Calculated properties

Measurements on GaAs (phase not stated) find a band gap of 1.42 eV (crystalline material).
Q: What does BEEF-vdW give for wurtzite GaAs (P63mc)?
A: The calculated widest DOS gap near the Fermi level E$_{F}$ is 0.474 eV and the calculated electronic gap between occupied and empty levels is 0.474 eV.

Q: What does GW (G0W0@r2SCAN) give for ordered LiCl$_{0.5}$Br$_{0.5}$ (I$\bar{4}$2d)?
A: The calculated widest DOS gap near the Fermi level E$_{F}$ is 8.071 eV and the calculated electronic gap between occupied and empty levels is 8.071 eV.

Q: What does DD-RSH-CAM give for the neutral sulfur vacancy ($\mathrm{V_{S}}$) (site 2 of 6) in Cd$_{5}$ZnS$_{6}$ (Pm) (24 atoms per supercell)?
A: The calculated widest DOS gap near the Fermi level E$_{F}$ is 2.736 eV and the calculated electronic gap between occupied and empty levels is 2.736 eV.

Q: What does PBEsol give for a nitrogen substitutional on oxygen ($\mathrm{N_{O}}$) (site 2 of 4) in KB$_{2}$TaO$_{6}$ (Pmn2$_{1}$) (1/24 substitution)?
A: The calculated widest DOS gap near the Fermi level E$_{F}$ is 2.131 eV and the calculated electronic gap between occupied and empty levels is 0.675 eV.

Task: estimate the LDA result for a neutral Cd vacancy (site 2 of 4) in MgCd2S3 (Cm) (36-atom cell) (remark: doubtful: the moment doesn't fit the electron count, so bands are partly filled on this k-mesh).
Answer: calculated widest DOS gap near the Fermi level E$_{F}$ 1.482 eV and calculated electronic gap between occupied and empty levels 0.000 eV

Task: estimate the PBEsol result for a phosphorus substitutional on sulfur ($\mathrm{P_{S}}$) (site 1 of 3) in a sheet of InAlS$_{3}$ (1/24 substitution) (remark: doubtful).
Answer: calculated widest DOS gap near the Fermi level E$_{F}$ 1.197 eV

Task: estimate the evGW0@r2SCAN result for Mn$_{2}$RuC$_{6}$N$_{6}$ (P$\bar{3}$1m).
Answer: calculated widest DOS gap near the Fermi level E$_{F}$ 5.510 eV and calculated electronic gap between occupied and empty levels 5.510 eV

Task: estimate the evGW0@r2SCAN result for a neutral hydrogen interstitial defect ($\mathrm{H_{i}}$) in antifluorite sodium selenide (Fm$\bar{3}$m) (24 atoms per supercell).
Answer: calculated widest DOS gap near the Fermi level E$_{F}$ 2.272 eV and calculated electronic gap between occupied and empty levels 2.272 eV

As measured, Ba2BiTaO6 (R-3) has a band gap of 3.2 eV (film, 40 nm, optical absorption).
Q: What does HSE06 give for a zirconium substitutional on bismuth ($\mathrm{Zr_{Bi}}$) in Ba$_{2}$BiTaO$_{6}$ (R$\bar{3}$) (1/4 substitution)?
A: The calculated widest DOS gap near the Fermi level E$_{F}$ is 3.268 eV and the calculated electronic gap between occupied and empty levels is 0.000 eV.

Q: What does vdW-DF-cx give for a nitrogen substitutional on oxygen ($\mathrm{N_{O}}$) (4-fold site) in ordered Ba$_{0.5}$Sr$_{0.5}$SeO$_{4}$ (R$\bar{3}$) (x_N = 12.5%)?
A: The calculated widest DOS gap near the Fermi level E$_{F}$ is 2.399 eV and the calculated electronic gap between occupied and empty levels is 0.503 eV.

Q: What does LDA give for an arsenic substitutional on nitrogen ($\mathrm{As_{N}}$) in GaAlNSb (Cc) (1/8 substitution)?
A: The calculated widest DOS gap near the Fermi level E$_{F}$ is 0.229 eV and the calculated electronic gap between occupied and empty levels is 0.229 eV.

Q: What does CAM-B3LYP+SOC give for a magnesium substitutional on calcium ($\mathrm{Mg_{Ca}}$) (14-fold site) in Ca$_{9}$Sn$_{3}$O$_{2}$ (P$\bar{3}$m1) (1/18 substitution)?
A: The calculated widest DOS gap near the Fermi level E$_{F}$ is 2.632 eV and the calculated electronic gap between occupied and empty levels is 2.632 eV.

Task: estimate the HSE06 result for Sc substituting for Ca in CaWO4 (I41/a) (1 in 8).
Answer: calculated widest DOS gap near the Fermi level E$_{F}$ 4.585 eV, calculated electronic gap between occupied and empty levels 0.000 eV, total spin moment per cell 1 Bohr magnetons and largest atomic spin magnetic moment 0.200 Bohr magnetons

Q: What does LDA give for Ba substituting for Cs in CsCaHF2 (P4/mmm) (1 in 8)?
A: The calculated widest DOS gap near the Fermi level E$_{F}$ is 3.911 eV and the calculated electronic gap between occupied and empty levels is 0.000 eV.

Q: What does PBEsol give for a neutral Hg vacancy in Be2HgZnS4 (Cm) (32-atom cell)?
A: The calculated widest DOS gap near the Fermi level E$_{F}$ is 1.800 eV and the calculated electronic gap between occupied and empty levels is 0.000 eV.

Q: What does HISS give for a neutral scandium-on-molybdenum antisite defect ($\mathrm{Sc_{Mo}}$) in MgSc$_{2}$MoO$_{6}$ (R3) (40 atoms per supercell)?
A: The calculated widest DOS gap near the Fermi level E$_{F}$ is 1.981 eV, the calculated electronic gap between occupied and empty levels is 0.000 eV, the total spin moment per cell is 5 Bohr magnetons and the largest atomic spin magnetic moment is 1.037 Bohr magnetons.

Q: What does r2SCAN give for Sn4S3Se4Te (R3m)?
A: The calculated widest DOS gap near the Fermi level E$_{F}$ is 0.275 eV and the calculated electronic gap between occupied and empty levels is 0.275 eV.

Task: estimate the GW (G0W0@r2SCAN) result for the neutral yttrium vacancy ($\mathrm{V_{Y}}$) (site 2 of 3) in Y$_{6}$RuI$_{10}$ (P$\bar{1}$) (34 atoms per supercell) (remark: doubtful).
Answer: calculated widest DOS gap near the Fermi level E$_{F}$ 0.879 eV

Q: What does HSE06 give for ordered In$_{0.625}$Al$_{0.375}$Sb (Cm)?
A: The calculated widest DOS gap near the Fermi level E$_{F}$ is 0.744 eV and the calculated electronic gap between occupied and empty levels is 0.744 eV.

When undoped PbO2 (β, P42/mnm) is measured, the optical gap is 1.7 eV.
Task: estimate the r2SCAN0+SOC result for a selenium substitutional on lead ($\mathrm{Se_{Pb}}$) in pyrite-type lead(IV) oxide (1/8 substitution) (remark: doubtful).
Answer: calculated widest DOS gap near the Fermi level E$_{F}$ 0.475 eV and calculated electronic gap between occupied and empty levels 0.475 eV

In experiments on undoped MgSiO3 (enstatite, Pbca), the band gap is 8.8 eV (300 K, normal-incidence specular reflectance).
Q: What does HSE06 give for a selenium substitutional on oxygen ($\mathrm{Se_{O}}$) (4-fold site) in magnesium metasilicate perovskite (1/24 substitution)?
A: The calculated widest DOS gap near the Fermi level E$_{F}$ is 5.462 eV and the calculated electronic gap between occupied and empty levels is 5.462 eV.

Task: estimate the HISS result for a nanosheet of ordered W$_{0.4}$Mo$_{0.6}$S$_{1.8}$Se$_{0.2}$.
Answer: calculated widest DOS gap near the Fermi level E$_{F}$ 2.280 eV and calculated electronic gap between occupied and empty levels 2.280 eV

Task: estimate the r2SCAN result for SnSb2Te4 (R-3m).
Answer: calculated widest DOS gap near the Fermi level E$_{F}$ 0.391 eV and calculated electronic gap between occupied and empty levels 0.391 eV

Q: What does TM give for a sheet of TaWReS6?
A: The calculated widest DOS gap near the Fermi level E$_{F}$ is 1.230 eV and the calculated electronic gap between occupied and empty levels is 1.230 eV.